Calculated properties

Within r2SCAN+U, 9R-barium manganite [R-3m, No. 166] is found to have a largest atomic magnetic moment of 2.57 Bohr magnetons, a volume magnetization μ$_{0M}$ of 0.00 T and an energy of the lowest non-ferromagnetic order relative to the ferromagnetic state of -64 meV per magnetic atom. Measurements on BaMnO3 (P63/mmc) find an ordered moment of 1.31 μB (for Mn, 1.7 K, neutron powder diffraction). HgAlBr$_{4}$ [P-1, No. 2] was studied in r2SCAN+rVV10, where its energy above hull (E$_{hull}$) equals 0.0 meV/atom, its E$_{coh}$ equals 2.75 eV atom⁻¹, its density equals 4.93 g/cm³ and its energy of formation including the spin-orbit interaction equals -1.006 eV atom⁻¹. Within MACE-MPA-0 (machine-learned potential), Ba$_{3}$TaTi$_{2}$O$_{9}$ [P-3m1, No. 164] is found to have a second-order elastic constant C$_{44}$ of 84.93 GPa, a Hill-averaged Poisson ratio of 0.257, a longitudinal wave velocity of the polycrystalline aggregate of 6.390 km s⁻¹, a S-wave velocity of the polycrystalline material of 3.653 km s⁻¹ and a θ$_{D}$ from elastic constants of 506.5 K. A neutral N vacancy (site 6 of 8) in InAl3N4 [Pm] (32-atom cell) was studied in GGA-PBEsol (remark: doubtful: the moment doesn't fit the electron count, so bands are partly filled on this k-mesh), where its net spin magnetization integrated over the cell equals 0.657 Bohr magnetons and its maximum local spin moment equals 0.032 Bohr magnetons. V$_{3}$CrIn$_{2}$C$_{2}$ [P3m1, No. 156] was studied in r²SCAN (remark: metallic, and in good metals electrons carry most of the heat), where its K/μ equals 1.45, its P-wave velocity V$_{P}$ equals 6.21 km s⁻¹, its transverse speed of sound equals 3.72 km s⁻¹, its average sound velocity equals 4.12 km s⁻¹, its Θ$_{D}$ equals 516 K and its minimum lattice thermal conductivity equals 1.3 W m⁻¹ K⁻¹. K$_{2}$LiPbBr$_{5}$ [Cmc2$_{1}$, No. 36] was studied in r2SCAN+rVV10, where its main component V$_{zz}$ of the EFG tensor at Li equals 0.108 ×10²¹ V/m², its lithium electric field gradient (EFG) asymmetry parameter equals 0.28, its magnitude of the Li quadrupole coupling constant equals 0.104 MHz, its highest nuclear quadrupole resonance frequency of lithium equals 0.053 MHz, its main component V$_{zz}$ of the EFG tensor at Pb equals -11.2 ×10²¹ V/m² and its lead electric field gradient (EFG) asymmetry parameter equals 0.40. Within r²SCAN, RbOsTeO6 [P312] is found to have a mean atoms-in-molecules (AIM) charge on Rb of 0.92 e, a mean atoms-in-molecules (AIM) charge on Os of 2.36 e, a mean atoms-in-molecules (AIM) charge on Te of 3.30 e and a mean atoms-in-molecules (AIM) charge on O of -1.10 e. Within r²SCAN, ScSn [Pnma, No. 62] is found to have a main component V$_{zz}$ of the EFG tensor at Sc of 0.25 ×10²¹ V/m², a scandium electric field gradient (EFG) asymmetry parameter of 0.96, a magnitude of the Sc quadrupole coupling constant of 1.34 MHz, a highest nuclear quadrupole resonance frequency of scandium of 0.258 MHz, a main component V$_{zz}$ of the EFG tensor at Sn of -11.8 ×10²¹ V/m² and a tin electric field gradient (EFG) asymmetry parameter of 0.43. Within r²SCAN, TbWB$_{4}$ [Pbam, No. 55] is found to have a root-mean-square displacement of boron atoms along a at 298 K of 0.058 angstrom, a root mean square displacement (RMSD) of B along the crystallographic b axis at 298 K of 0.058 angstrom and a root mean square atomic displacement (B, ∥ c, 298 K) of 0.063 angstrom. zirconium pentatelluride (ZrTe$_{5}$) [Cmcm, No. 63] (+1.5% uniaxial strain along [001]) was studied in r2SCAN+D3(BJ), where its atomic volume equals 34 Å³/atom. RbTl2SF [P21/m] was studied in r2SCAN+rVV10, where its hole DOS effective mass equals 2.2 m0, its VB effective density of states at room temperature equals 8.5e+19 cm⁻³ and its energy separation between the two highest valence bands equals 0.12 eV. Within r2SCAN+rVV10, P213 PtAl(100) on Pnma SrY2O4(001) is found to have a minimum distance across the interface d$_{min}$ of 1.81 angstrom and an interface dipole potential of 1.64 eV. HfIrSn [P-62m, No. 189] was studied in r²SCAN, where its mean atoms-in-molecules (AIM) charge on Hf equals 1.76 e, its mean atoms-in-molecules (AIM) charge on Ir equals -1.96 e and its mean atoms-in-molecules (AIM) charge on Sn equals 0.20 e. BiMnVO$_{5}$ [P-1, No. 2] (at 300 K) was studied in r2SCAN+U, where its lattice contribution to the thermal conductivity along a within one grain of size 100 nm equals 2.2 W m⁻¹ K⁻¹, its lattice thermal conductivity along the b axis within a single 100 nm grain equals 2.2 W m⁻¹ K⁻¹ and its κ$_{L}$ ∥ c (within one 100 nm grain) equals 2.5 W m⁻¹ K⁻¹. Y$_{3}$Ru$_{2}$Ga$_{3}$ [Cmcm, No. 63] was studied in r²SCAN, where its formation energy from the elements equals -0.6 eV atom⁻¹. Within r2SCAN shifted to the HSE06 gap, Cd$_{2}$(SeO$_{4}$)(OH)$_{2}$ [C2/c, No. 15] is found to have a long-wavelength index of refraction of 1.75, an ε$_{∞}$ of 3.08, a refractive index at 589 nm of 1.78, a birefringence Δn at long wavelengths of 0.016, a birefringence Δn at 589 nm of 0.016 and an Abbe number V$_{d}$ of 40. W$_{26}$S$_{53}$ [P1, No. 1] was studied in r2SCAN+D4, where its density equals 7.14 g/cm³. CsK2LiCl4 [Cmmm] was studied in r2SCAN+D3(BJ), where its m$_{e}$* equals 0.47 m0. Within HSE06+D3, Pb$_{18}$ZrTiO$_{22}$ [I4, No. 79] is found to have an atomic volume of 18 Å³/atom. Ba2ReF8 [C2/m] was studied in r²SCAN, where its critical temperature for antiferromagnetic order equals 1.5 K, its mean-field ordering temperature equals 2.6 K, its Θ$_{CW}$ equals -2.3 K, its spin-wave bandwidth equals 0.46 meV, its highest magnon speed equals 0.28 km s⁻¹ and its min. magnon speed equals 0.14 km s⁻¹. Within r2SCAN+rVV10, Al2GeSiTe6 [P-31m] is found to have a density of 5.54 g/cm³, an energy above the convex hull of competing phases of 119 meV/atom, an E$_{coh}$ of 3.33 eV atom⁻¹ and a DOS at E$_{F}$ of 0.11 per eV per atom. Hf2NbGe [P4/mmm] was studied in r²SCAN, where its unit-cell parameter a equals 3.506 angstrom and its c lattice constant equals 6.128 angstrom. Within r²SCAN, a vacancy of O next to a vacancy of Zr in monoclinic ZrO2 [P21/c] (remark: the host may rearrange around v_O–v_Zr(+2); a lower state of v_O–v_Zr(+2) may be missing; the host may rearrange around v_Zr(0); v_Zr can rearrange into a lower defect) is found to have an E$_{bind}$ (energy released on pairing) for (V$_\text{O}$-V$_\text{Zr}$)$^{+2}$ from V$_\text{O}^{+2}$ + V$_\text{Zr}^{0}$ of 0.85 eV. Nb$_{2}$Se [P4/nmm, No. 129] was studied in r²SCAN, where its intermediate-to-maximum principal plasma frequency ratio equals 1, its fraction of incident solar radiation absorbed by a flat surface equals 45 %, its daylight transmittance at a film thickness of 10 nm equals 28 %, its plasmonic quality factor −ε$_{1}$/ε$_{2}$ at 633 nm equals 0.00, its reflectance R at λ = 633 nm equals 53 % and its difference in reflectivity between polarization directions at a wavelength of 633 nm equals 6 points. Mn$_{2}$(PO$_{4}$)(P$_{2}$O$_{7}$) [P-1, No. 2] was studied in r2SCAN+U, where its average atomic basin volume of manganese from Bader analysis equals 7.3 Å³, its average atomic basin volume of phosphorus from Bader analysis equals 2.8 Å³ and its average atomic basin volume of oxygen from Bader analysis equals 14.6 Å³. Within r2SCAN+rVV10, Ba$_{3}$Al$_{2}$P$_{4}$ [C2/c, No. 15] is found to have a pressure derivative of the band gap of -38.5 meV/GPa, a computed hydrostatic deformation potential of the gap (dE_g/dlnV) of 1.90 eV, a computed change in the smallest direct energy gap per unit volumetric strain of 1.90 eV and a bulk modulus of 49.3 GPa. Within HSE, the C$_\text{P}$–Sn$_\text{In}$ pair in cubic indium(III) phosphide [F-43m, No. 216] is found to have an E$_{bind}$ (energy released on pairing) for Fermi energy at the valence band edge of 0.47 eV, an E$_{bind}$ (energy released on pairing) for Fermi energy at mid-gap of 0.47 eV, an E$_{bind}$ (energy released on pairing) for Fermi energy at the conduction band edge of 0.47 eV and an E$_{bind}$ (energy released on pairing) for neutral defects of 1.83 eV. Within r2SCAN+U, FeScF$_{6}$ [R-3, No. 148] is found to have a compression modulus of 16 GPa. IrSb [F-43m] was studied in PET-MAD-S 1.6 (machine-learned potential), where its compression modulus equals 111 GPa. YNi2Sb [P63/mmc] was studied in r²SCAN, where its main component V$_{zz}$ of the EFG tensor at Sb equals 3.97 ×10²¹ V/m², its antimony electric field gradient (EFG) asymmetry parameter equals 0.00, its magnitude of the Sb quadrupole coupling constant equals 52.1 MHz and its highest nuclear quadrupole resonance frequency of antimony equals 15.6 MHz. Within SevenNet-0 (machine-learned potential), CrPb$_{2}$ [I4/mmm, No. 139] (remark: not the ground state) is found to have a lowest optical phonon frequency at Γ (imaginary shown as negative) of 47.05 cm^-1. anti-K2NiF4-type Ca$_{4}$Bi$_{2}$O was studied in r2SCAN+rVV10, where its atomic volume equals 26 Å³/atom.